Simulation summary

Calculations on KRb2VO4 (I-42m) (2.5 GPa) with r2SCAN yield a frequency of the lowest Γ-point optical mode (negative values denote imaginary frequencies) of 23.72 cm⁻¹, a mean high-frequency relative permittivity of 2.718, an orientationally averaged refractive index in the long-wavelength limit of 1.649 and a Δn (n_e − n_o) of -0.015.
Calculations on the I4/mmm Sr3Ti2O7 (001)/P63/mmc MoSe2 (0001) interface with r²SCAN+rVV10 with HSE06 band edges yield a valence band offset ΔE_v (positive if lower in the substrate) of 0.0285 eV and a conduction band offset ΔE_c (positive if lower in the substrate) of 2.08 eV.
Calculations on Cu2AlCrO4 (P-3m1) with r²SCAN+U and HSE06 yield an ε_s of 8.5.
Calculations on Na2YBiTe4 (P2/m) with HSE06 yield a calculated band gap E_g of 1.92 eV.
With r2SCAN, we obtain for TlBS3 (P21/c) an average volume per atom of 22.1 A^3/atom. Experimentally, it has a volume of 21.44 Å³/atom (diffraction).
Calculations on Am2ZrTiO6 (I4/m) with r²SCAN+U yield an electric field gradient (EFG) V_zz at zirconium nuclei of -0.03 ×10²¹ V/m², an electric field gradient (EFG) V_zz at titanium nuclei of -0.10 ×10²¹ V/m², an electric field gradient asymmetry η at the titanium nucleus of 0.00, an absolute value of the nuclear quadrupole coupling constant of titanium of 0.625 MHz and a Ti NQR frequency ν_NQR (highest line) of 0.134 MHz.
Calculations on the R-3 ZnSnF6 (01-12)/Pnma YScO3 (110) interface with r²SCAN+rVV10 with HSE06 band edges yield a valence band offset ΔE_v (positive if lower in the substrate) of -3.27 eV and a conduction band offset ΔE_c (positive if lower in the substrate) of -3.25 eV.
With r²SCAN+rVV10, we obtain for NiFe2Te2 (Ibam) a mean Ni Bader volume of 11.7 Å^3, a mean Fe Bader volume of 12.4 Å^3 and a mean Te Bader volume of 32.2 Å^3.
With DD-RSH-CAM, we obtain for V_O in ilmenite-type TiSnO3 (R-3) (remark: further charges may be stable) a (+2/+1) defect level above the top of the valence band of 1.03 eV, a (+2/+1) defect level below the bottom of the conduction band of 1.48 eV, a (+1/0) defect level above the top of the valence band of 1.41 eV and a (+1/0) defect level below the bottom of the conduction band of 1.10 eV.
With r2SCAN, we obtain for CoPtNi4 (C2/m) a net magnetization of 0.88 Bohr magnetons per atom.
Calculations on V5W5Si6 (Amm2) with r2SCAN yield a K_0 of 248 GPa.
Calculations on SrTi2Bi2O (P4/mmm) with r2SCAN yield an average volume per atom of 23.2 A^3/atom.
With r²SCAN+rVV10, we obtain for Fd-3m Ge (100) deposited on P63/mmc MoSe2 (0001) a work of separation (WoS) of 0.462 J m-2, a shortest distance across the interface of 2.76 Å and an interface dipole Δ of -0.0743 eV.
Calculations on GaCrNbO6 (P42nm) with r²SCAN + SOC yield a m_orb(Cr) for M ∥ c of -0.031 μB.
Calculations on TaCoAl (Imma) with r2SCAN yield a K_0 of 192 GPa.
Calculations on VMoIrSi (F-43m) with r2SCAN yield a C11 of 449 GPa, a C12 of 185 GPa and a C44 of 98.7 GPa.
Calculations on Pm-3m AuZn(110) on C2/m Al2O3(100) with r²SCAN+rVV10 (remark: this method failed a lab check: work of separation) yield a work of separation (WoS) of 0.456 J m-2.
With r²SCAN50, we obtain for Ge6SnTe8 (R-3) (remark: doubtful) a calculated band gap E_g of 1.77 eV.
With HSE06, we obtain for CoNiCu2 (I-4m2) a largest atomic spin magnetic moment of 1.978 μB.
With PBEsol, we obtain for In2Al2NAs3 (Amm2) a frequency of the lowest Γ-point optical mode (negative values denote imaginary frequencies) of 32.67 cm⁻¹.
Calculations on Nb5Ge3 (P63/mcm) with r2SCAN yield a shortest Nb–Ge bond length of 2.63 Å and a d_NN(Nb–Nb) of 2.65 Å.
Calculations on CsUO2(NO3)3 (R-3c) with HSE06 yield a calculated band gap E_g of 4.95 eV.
Calculations on amorphous Zr69Si26Hf5 oxide with r²SCAN+rVV10 (remark: a learned potential made the glass) yield a density of 4.81 g/cm³.
With r2SCAN, we obtain for Sc2RhGe2 (P4/mbm) an unscreened plasma energy of the conduction electrons of 3.19 eV, an unscreened plasma energy (minimum over polarisation directions) of 2.87 eV, a lowest plasmon energy ħω_pl of 15.85 eV, a solar absorptivity of the opaque material of 51 %, a visible transmittance T_vis at a film thickness of 10 nm of 23 % and an energy width ΔE of the hyperbolic window of 0.00 eV.